DFT results

Within DFT (r2SCAN), lithium replacing molybdenum (site 1 of 2) in delta3-MoN (1 of 16 replaced) (remark: doubtful: a reported test of magnetic order or of stability may not show what is said of it) is found to have a substitution energy of -0.73 eV.

Sc2AuIn (P4/mmm) was studied in DFT-PBEsol, where its frequency of the lowest Γ-point optical mode (negative values denote imaginary frequencies) equals 74.80 cm^-1.

Within PET-OMAD-S+D3(BJ) (machine-learned potential), ZnBr2 (P42/nmc) is found to have a volume of 26.4 Å³/atom. Experimentally, ZnBr2 (I41/acd) has a volume of 29.42 Å³/atom (diffraction).

CaNbF6 (P-1) was studied in DFT (r2SCAN), where its Curie temperature equals 0.83 K, its mean-field transition temperature TMF equals 1.2 K, its Weiss constant θ equals 1.2 K, its total magnon bandwidth W_mag equals 1.1 meV, its spin wave stiffness parameter Dsw equals 2.3 meV Å² and its micromagnetic exchange stiffness equals 0.01 pJ/m.

Within DFT (r2SCAN), Ba2Pd5P (I4mm) is found to have a plasma energy of 2.93 eV, a Fermi-surface rms average of vF of 5.68 ×10⁵ m/s, a ρ0λ product of 33.9 ×10⁻¹⁶ Ω m², a minimum plasma energy ħω_p of 1.01 eV, a largest principal plasma frequency of 3.51 eV and a ρλ product along the best axis of 23.9 ×10⁻¹⁶ Ω m².

Within DFT (r2SCAN), SrRh2Al5 (Immm) is found to have a 44 component of the elastic stiffness tensor in Voigt notation of 37.1 GPa, a 55 component of the elastic stiffness tensor in Voigt notation of 44.9 GPa and a 66 component of the elastic stiffness tensor in Voigt notation of 58.4 GPa.

Within DFT (r2SCAN), the La 3d core level of LaRh4O8 (R-3m) (reference: fcc lanthanum, in space group 225) is found to have a core-level shift in the initial-state approximation of -1.22 eV.

Zr3Fe7Co2 (R-3m) was studied in DFT (r2SCAN), where its magnetic moment per atom equals 1.42 μ_B/atom.

Within DFT (r2SCAN), TaCoRh2 (P4/mmm) is found to have a CIE L* of 82, a CIELAB a* of 0.00, a CIELAB yellow-blue coordinate b* of -1 and a chroma C* of 1.

Within r2SCAN+rVV10 shifted to the HSE06 gap, C10H14N2O4Se (P21) is found to have a RI (long-wavelength limit) of 1.75, an electronic contribution to the dielectric constant of 3.05, a n at 589 nm of 1.78, a long-wavelength refractive-index anisotropy of 0.102, a birefringence value (Δn) at λ = 589 nm of 0.124 and an Abbe value of 27.

a MgB7(110) slab (Imma) (half a plane of B termination above B, 3 B, B, Mg, B, 3 B, B, 2 B, Mg, 2 B, B, 3 B, B, Mg, B, 3 B, B, 2 B and Mg and, on the other side, half a plane of B termination above Mg, 2 B, B, 3 B, B, Mg, B, 3 B, B, 2 B, Mg, 2 B and B) was studied in DFT (r2SCAN), where its γ_avg equals 2.85 J/m² and its mean direction-averaged surface stress (tensile positive) equals 0.5 N/m.

AgMnF5 (C2/c) was studied in r2SCAN+U, where its net magnetization equals 0.36 T and its spin polarisation P(EF) equals 100 %.

Within DFT (r2SCAN), SrScPO (Pmc21) is found to have a pressure coefficient of the band gap dE_g/dP of -32.2 meV/GPa, a calculated volume deformation potential of the band gap aV of 1.74 eV, a calculated slope of the minimum direct gap vs. ln(V/V0) of 3.41 eV and a hydrostatic bulk modulus of 53.9 GPa.

Within hybrid DFT (HSE06), a zinc-site vacancy in ordered Cd0.8Zn0.2Se (R3m) is found to have a trap level Et − Ev (0/2+) of 0.41 eV, a trap depth Ec − Et (0/2+) of 1.16 eV, a trap level Et − Ev (2-/0) of 0.79 eV and a trap depth Ec − Et (2-/0) of 0.78 eV.

Within DFT (r2SCAN), La4NS3Cl3 (P63mc) (at 300 K) is found to have a lattice thermal conductivity of 0.91 W/m-K, an isotopically pure κph of 0.92 W/m-K, a lattice contribution to the thermal conductivity with 100 nm grains of 0.74 W/m-K, a lattice heat diffusivity of 0.59 mm²/s, a constant-volume volumetric heat capacity ρc_v of 1.55 MJ/(m³ K) and a heat-capacity-weighted anharmonic linewidth-to-frequency ratio in percent of 4.3.

Within DFT (r2SCAN), ScV6Sn6 (P6/mmm) is found to have a magnetic moment per atom of 0.00 μ_B/atom.

ScInAl2N4 (R-3m) (at 7.5 gigapascals) was studied in DFT (r2SCAN), where its lattice parameter along the a axis equals 3.026 Å, its c equals 29.78 Å, its density ρ equals 5.690 g/cm3, its average distance from each atom to its closest neighbor equals 2.105 Å, its distance from aluminum to the closest atom in its first coordination shell equals 2.061 Å and its largest Al–ligand distance in the first coordination shell equals 2.070 Å.

K2Np3SnS8 (R3m) was studied in r2SCAN+rVV10, where its hole effective mass mh* in the (001) plane equals 7.8 m₀ and its c-axis hole effective mass equals 6.0 m₀.

The (100) surface of AuSn2 (Pbca) (ending in Sn over Sn and Au) was studied in DFT (r2SCAN), where its E_surf equals 0.65 J/m².

Within r2SCAN+U, BaCoRuO5 (P-1) is found to have a barium electric field gradient (Vzz) of -6.52 ×10²¹ V/m², a η of the EFG at Ba of 0.60, a size of the Ba NMR quadrupolar coupling CQ of 37.2 MHz, a highest Ba NQR frequency of 19.7 MHz, a cobalt electric field gradient (Vzz) of -13.0 ×10²¹ V/m² and a η of the EFG at Co of 0.45.

Within DFT-PBEsol, a neutral N vacancy (site 2 of 3) in In2Al4N3P3 (P3m1) (48-atom cell, from the pure elements) is found to have a formation energy E_f of 2.23 eV.

Within r2SCAN+rVV10 shifted to the HSE06 gap, Zn2(BO3)(OH)·H2O (P1) is found to have an index of refraction at 589 nm for light polarized 8° from the c-axis of 1.52, an index of refraction at 589 nm for light polarized almost perpendicular to the ac-plane of 1.57 and a n(589 nm) at 5° from the a axis of 1.59.

Within DFT (r2SCAN), V11Mn8Al5 (C2/m) is found to have a magnetic moment per atom of 0.61 μ_B/atom.

Within DFT (r2SCAN), the (101) surface of VO (Pmmn) is found to have a surface ionization potential of 1.98 eV.

Ba4PdGa4 (P42/nmc) was studied in DFT (r2SCAN), where its avg. Bader charge (Ba) equals 1.07 e, its avg. Bader charge (Pd) equals -1.03 e and its avg. Bader charge (Ga) equals -0.81 e.

Within HSE12s, H4CuO2F2 (C2/m) is found to have a calculated energy gap of 6.46 eV.

Hf0.53Al0.27Si0.2O1.86 glass was studied in r2SCAN+rVV10 (remark: a learned potential made the glass), where its optical relative permittivity ε_opt equals 3.48 and its static dielectric constant equals 12.1.

Mn2Co6C (Fm-3m) was studied in DFT (r2SCAN), where its volume equals 10.6 Å³/atom.

Within r2SCAN + spin-orbit coupling, CaLa2Ni6Pt3 (R-3m) is found to have a m_orb(Ni) for M ∥ c of 0.021 μ_B.

Within DFT (r2SCAN), VCoNiZn (F-43m) is found to have a CIE L* of 80, a CIELAB a* of 2, a CIELAB yellow-blue coordinate b* of -6 and a chroma C* of 6.

Within DFT (r2SCAN), VWO5 (Amm2) is found to have a volume of 12.5 Å³/atom.

Sm on top of InAlP2(110) was studied in r2SCAN with HSE06 band edges (remark: this method failed a lab check: a barrier's change between two contacts on one III–V crystal; this method failed a lab check: a barrier's change between two nitrides or other such compounds on Si or Ge; 4f levels left out), where its barrier height ΦBn equals 0.83 eV and its barrier height ΦBp equals 1.41 eV.